* rock-salt PrP: r2SCAN+rVV10 modulus of rigidity (G) 55.3 GPa, Young's modulus 135 GPa, transverse contraction ratio 0.23, ρ_calc 5.44 g/cm^3, hydrostatic bulk modulus 82.2 GPa, universal anisotropy index A^U 0.66 [experiment: density 5.72 g/cm³, bulk modulus 74 GPa (powder, high-pressure synchrotron X-ray diffraction)]
* CsPb2BiBr8 (#10): r2SCAN+rVV10 convex hull distance ΔE_hull 91 meV per atom, cohesive energy E_c 2.86 eV per atom, ρ_calc 5.04 g/cm^3, ΔH_f (incl. SOC) -1.004 eV per atom
* Ba4NiSbO8 (#65), at 300 K: r2SCAN+U phononic part of the thermal conductivity for heat flow along the crystallographic a axis 5.2 W/m-K, lattice thermal conductivity along [010] 3.8 W/m-K, LTC along the c-axis 5.3 W/m-K
* NiGaCrO4 (#91): r2SCAN+U d ln μ/d ln V of the magnetic moment μ 0.13, hydrostatic bulk modulus 215 GPa
* SbH3C2O4F6 (#9): HSE06 theoretical minimum direct band gap 5.34 eV, theoretical band gap with SOC 5.27 eV, theoretical lowest direct energy gap with spin–orbit effects 5.34 eV
* Co2PtPdSi2 (P4mm), Fe substituting for Co, 12.5% Fe: r2SCAN a 3.546 angstrom, cell length c 6.043 angstrom, mean dopant-site bond length (CN = 12) 2.553 angstrom, ΔV_atom/V_atom 0.874 %
* Ag2S2O7 (#2), holes: r2SCAN+SOC (remark: The holes are so heavy that they may hop rather than move in bands, which the calculation assumes) maximum S²σ/τ at room temperature 7.9 ×10¹⁰ W/(m K² s), maximum S²σ/τ at 600 K 8.4 ×10¹⁰ W/(m K² s), maximum S²σ/τ at 900 K 7.4 ×10¹⁰ W/(m K² s)
* Tutton salt Tl2Cu(SO4)2·6H2O: r2SCAN shifted to the HSE06 gap static index of refraction (electronic only) 1.58, electronic dielectric constant 2.50, refractive index n (λ = 589 nm) 1.59, zero-frequency electronic birefringence Δn(0) 0.017, optical anisotropy Δn (589 nm) 0.018, Abbe no. 67 [experiment: refractive index 1.6096 (at 589 nm, middle principal value), size of the birefringence 0.0194 (monoclinic Tutton's salt, single crystal, at 589 nm)]
* tetragonal ZnP2, germanium substituting for phosphorus, site 8b at 0.18 0.7 0.44: HSE06 trap level E_t − E_v (+1/0) 0.26 eV, trap depth E_c − E_t (+1/0) 1.89 eV, trap level E_t − E_v (0/−1) 0.83 eV, trap depth E_c − E_t (0/−1) 1.32 eV
* ZnAlCrS4 (#74), at 300 K: r2SCAN frequency at 50% cumulative lattice thermal conductivity for 100 nm grains 88 cm⁻¹, frequency at 90% cumulative lattice thermal conductivity for 100 nm grains 203 cm⁻¹
* glassy (ZnO)0.851(In2O3)0.149: r2SCAN+rVV10 (remark: a learned potential made the glass) volumetric mass density 6.003 g/cm^3, Young's modulus 93.838 GPa, mean number of nearest neighbours around a cation 4.480, average bond length 2.038 angstrom, formation energy E_f -1.591 eV per atom
* Cu2InAlSe2S2 (#1): r2SCAN+D3(BJ)-ATM hole effective mass m_h* harmonically averaged over directions 0.504 m_0, mixing enthalpy with respect to I-4 Cu2InAlS4 and I-4 Cu2InAlSe4 3.051 meV per atom
* cubic Rb2S (111) deposited on trigonal Nd2O2Se (0001): r2SCAN+rVV10 with HSE06 band edges (remark: 4f levels left out) hole barrier from Rb2S into Nd2O2Se 0.27 eV, electron barrier from Nd2O2Se into Rb2S 0.25 eV
* Cd4TeSeS2 (I-42m), F on S's site: HSE06 trap level E_t − E_v (+1/0) 1.57 eV, trap depth E_c − E_t (+1/0) 0.02 eV
* Y3BiS6 (#11), molybdenum substituting for bismuth: the study of a defect in HSE06 (with r2SCAN's lattice and size correction) HSE06 donor ionization energy 1.66 eV, HSE06 defect acceptor level above the VBM 2.01 eV, depth of the deepest CTL from the closest band edge (HSE06 hybrid functional) 0.95 eV
* K4H3F (Pm-3m): HSE06 theoretical minimum direct band gap 4.54 eV, theoretical band gap with SOC 4.54 eV
* glassy (In2O3)0.504(MgO)0.286(WO3)0.211: r2SCAN+rVV10 (remark: a learned potential made the glass; this method failed its lab check; its conductivities tend to be low) Allen–Feldman thermal conductivity κ_AF at T = 600 K 0.844 W/m-K
* RuAsTe (P21/c), Ru vacancy, in the growth that favours it most: r2SCAN with HSE06 band edges (remark: further charges may be stable) formation energy E_f of the defect with charge 0 for a Fermi level at the top of the valence band 2.07 eV, formation energy E_f of the defect with charge -1 for a Fermi level at the top of the valence band 2.88 eV, formation energy E_f of the defect with charge -2 for a Fermi level at the top of the valence band 3.91 eV, formation energy E_f of the defect with charge -3 for a Fermi level at the top of the valence band 5.74 eV, formation energy E_f of the defect with charge -4 for a Fermi level at the top of the valence band 7.73 eV
* Ca3Ta2O8 (#15): r2SCAN C46 1.5 GPa
* ScZr3N4 (#221): r2SCAN relative width of the superconducting gap distribution on the Fermi surface in r2SCAN, with any spin-orbit coupling correction 58 %, intrinsic London penetration depth from r²SCAN, with any correction for spin-orbit coupling 32 nm, r2SCAN superconducting coherence length in the clean limit, including any spin-orbit correction 150 nm, λ⟨ω²⟩ (r2SCAN, with any SOC correction) 1085 meV², Allen-Dynes logarithmic average frequency ω_ln (r2SCAN, any SOC correction included) 34.7 meV
* Mg3ZnSe4 (P-43m): PBEsol total (electronic + ionic) dielectric constant 8.0
* Sr7Y6SF30 (R-3): HSE06 theoretical minimum direct band gap 6.75 eV, theoretical band gap with SOC 6.73 eV
* glassy Ti33.33O66.67 (at.%), fluorine at an interstitial site, mean over sites: HSE06 (remark: this method failed its lab check; a learned potential made the glass; the carrier often lies away from the defect) trap level E_t − E_v (0/−1) 1.12 eV, trap depth E_c − E_t (0/−1) 3.12 eV
* Li2SnSe3 (#9), selenium-site vacancy, site 4a at 0.12 0.1 0.37, in the growth that favours it most: r2SCAN+rVV10 with HSE06 band edges (remark: further charges may be stable) formation energy with the Fermi level at midgap 0.89 eV
* Na3Ba2SrBiSb2 (#38): r2SCAN+rVV10 formation energy per atom -1.02 eV per atom
* RbZnInCl6 (#149): PBEsol (remark: doubtful) hole effective mass m_h* harmonically averaged over directions 2.737 m_0
* ScHfRuCo (#99): SevenNet-l3i5 (machine-learned potential) second-order elastic constant C44 13.06 GPa, VRH Poisson's ratio 0.420, polycrystalline longitudinal elastic wave velocity v_l 4.411 km/s, aggregate shear-wave velocity V_S 1.639 km/s, Debye temperature Θ_D from the average sound velocity 218.4 K
* junction between GaAs1−xSbx (x = 0.375) and AlAs1−xSbx (x = 0.375), strained to InP (001): HSE06+SOC electron barrier from GaAs0.625Sb0.375 into AlAs0.625Sb0.375 0.404 eV, hole barrier from GaAs0.625Sb0.375 into AlAs0.625Sb0.375 0.481 eV, theoretical energy gap of GaAs0.625Sb0.375 0.637 eV, theoretical energy gap of AlAs0.625Sb0.375 1.523 eV
* CsYbCoO3 (Cmcm): r2SCAN+U shifted to the HSE06 gap optical absorption edge at 1 μm⁻¹ (direct transitions only) 3.64 eV, theoretical E_onset − E_g 0.12 eV, optical absorption edge at 10 μm⁻¹ (direct transitions only) 3.81 eV, absorption coefficient at 589 nm from direct transitions 0.00 per μm, ideal solar cell efficiency for a 0.5 μm thick absorber with direct absorption only 0.8 %
* C14 Laves phase TaFe2, double counting: fixed, bands: pbesol, kelvin: 600: PBEsol+DMFT at 600 K with a fixed double counting minimum of the magnetic-ion character at the VBM and at the CBM (DMFT, 0 if gapless or if the gap is set by a wide band) 0.00 %
* HfZrO (1 0 0) (#14), outermost layer Hf, subsurface O: r2SCAN average surface stress (f_xx + f_yy)/2 (positive in tension) 1.3 N/m
* C10H10Br4MnN2 (#15): r2SCAN+rVV10 bulk modulus 24 GPa